{"formula": "LiNa2SbSe4", "sg": "I-4", "xc": "TASK", "CBM effective mass [m0]": 0.74}
{"formula": "ZnCu7", "sg": "Fm-3m", "xc": "DFT (r2SCAN)", "imaginary part of the interband dielectric function at 3 eV": 6.5, "imaginary part of the interband dielectric function at 5 eV": 6.9}
{"formula": "ZrTe3", "sg": "P21/m", "xc": "r²SCAN+rVV10", "unscreened plasma frequency along a [eV]": 5.23, "plasma energy along the b direction [eV]": 2.31, "plasma frequency for light polarized along c [eV]": 1.03, "ω_p (maximum over directions) [eV]": 5.23}
{"formula": "CrPt2", "sg": "Immm", "xc": "DFT (r2SCAN)", "remark": "not the ground state; doubtful", "lowest zone-center optical phonon frequency (negative if imaginary) [cm⁻¹]": 107.8}
{"formula": "ZnCaBa(110) surface", "sg": "P4/nmm", "case": "film thickness 10.9 Å", "xc": "DFT (PBEsol)", "specific surface energy [J/m^2]": 0.49}
{"formula": "RbHfSe3", "sg": "C2/m", "xc": "r²SCAN+rVV10", "heat of formation [eV/atom]": -1.36}
{"formula": "AlZnPTe", "sg": "R3m", "xc": "hybrid DFT (HSE06)", "heat of formation [eV/atom]": -0.57}
{"formula": "W4CaC4", "sg": "I4/m", "case": "spin-orbit: if heavy", "xc": "the bands' velocities (r²SCAN, with PBEsol's spin-orbit correction)", "ω_p (r2SCAN + SOC correction, if any) [eV]": 3.15}
{"formula": "AuCoLa4", "sg": "C2/c", "xc": "DFT (r2SCAN)", "heat of formation [eV/atom]": -0.27}
{"formula": "In3Pt2Ti2Y", "sg": "Amm2", "xc": "DFT (r2SCAN)", "⟨q_Bader⟩(Y) [e]": 1.62, "⟨q_Bader⟩(Ti) [e]": 1.43, "⟨q_Bader⟩(Pt) [e]": -1.80, "⟨q_Bader⟩(In) [e]": -0.29}
{"formula": "LaKTe2", "sg": "R-3m", "xc": "r²SCAN+rVV10", "minimum La–Te interatomic distance [Å]": 3.24, "minimum K–Te interatomic distance [Å]": 3.52}
{"formula": "Al4ZnAu", "sg": "P4/mmm", "xc": "DFT (r2SCAN)", "shear modulus G [GPa]": 51.1, "Young's modulus (Y) [GPa]": 131, "Poisson's ratio σ": 0.28, "ρ_calc [g/cm^3]": 5.81, "bulk modulus −V(∂P/∂V) [GPa]": 99.1, "A^U": 0.60}
{"formula": "Ra2TeF2", "sg": "I4/mmm", "xc": "r²SCAN+rVV10", "electric field gradient V_zz at Ra [×10²¹ V/m²]": 12.2, "Ra-site field-gradient asymmetry parameter": 0.00, "electric field gradient V_zz at Te [×10²¹ V/m²]": 3.82, "Te-site field-gradient asymmetry parameter": 0.00, "electric field gradient V_zz at F [×10²¹ V/m²]": 0.196, "F-site field-gradient asymmetry parameter": 0.00}
{"formula": "Cu3Zr", "sg": "Pmmn", "xc": "DFT (r2SCAN)", "imaginary part of the interband dielectric function at 3 eV": 12, "imaginary part of the interband dielectric function at 5 eV": 11}
{"formula": "NiPt4Ga", "sg": "Cmmm", "xc": "DFT (r2SCAN)", "elastic tensor component C11 [GPa]": 318, "elastic tensor component C12 [GPa]": 195, "elastic tensor component C13 [GPa]": 208, "elastic tensor component C22 [GPa]": 300, "elastic tensor component C23 [GPa]": 202, "elastic tensor component C33 [GPa]": 311}
{"formula": "tetragonal scheelite VBiO4", "xc": "hybrid DFT (HSE06)", "ε_∞": 5.97, "optical refractive index": 2.44, "birefringence Δn": 0.172, "below-gap reflectance": 0.176, "high-frequency polarizability α_∞ [Å³ per formula unit]": 11.3, "observed": "VBiO4 (phase not stated): refractive index = 2.45 (single crystal, at 670 nm, mean refractive index)"}
{"formula": "GaCdCuS3", "sg": "Cm", "xc": "DFT (r2SCAN)", "minimum Ga–S interatomic distance [Å]": 2.25, "minimum Cu–S interatomic distance [Å]": 2.28, "minimum Cd–S interatomic distance [Å]": 2.51}
{"formula": "CdLiPSe4(100) surface", "sg": "I-4", "case": "film thickness 6.2 Å", "xc": "DFT-LDA", "surface ionization potential (IP) [eV]": 6.03}
{"formula": "TlPSSe2", "sg": "Immm", "xc": "r²SCAN+SOC", "calculated direct band gap [eV]": 1.389}
{"formula": "high quartz (SiO2)", "xc": "DFT (r2SCAN)", "volume per atom [A^3/atom]": 13.7, "observed": "volume = 13.23 Å³/atom (diffraction)"}
{"formula": "ordered Ga0.5Al0.5As0.5P0.5", "sg": "R3m", "case": "holes", "xc": "HSE06 + SOC", "Seebeck coefficient (1e+18 cm⁻³ doping, 600 K) [μV K⁻¹]": 596, "Seebeck coefficient (1e+19 cm⁻³ doping, 600 K) [μV K⁻¹]": 400, "Seebeck coefficient (1e+20 cm⁻³ doping, 600 K) [μV K⁻¹]": 221, "Seebeck coefficient (1e+21 cm⁻³ doping, 600 K) [μV K⁻¹]": 90}
{"formula": "ordered Ga0.5Al0.5Ge0.5Si0.5As", "sg": "P3m1", "xc": "TASK", "calculated bandgap energy [eV]": 1.30}
{"formula": "AgCuCdSiSe4", "sg": "I-4", "xc": "SCAN0", "calculated direct band gap [eV]": 2.299}
{"formula": "MgSrBaP2", "sg": "Cmc21", "case": "mobile electrons", "xc": "HSE06 + SOC", "(S²σ/τ)_max at room temperature [×10¹⁰ W/(m K² s)]": 3.9, "(S²σ/τ)_max at T = 600 K [×10¹⁰ W/(m K² s)]": 14, "(S²σ/τ)_max at T = 900 K [×10¹⁰ W/(m K² s)]": 28}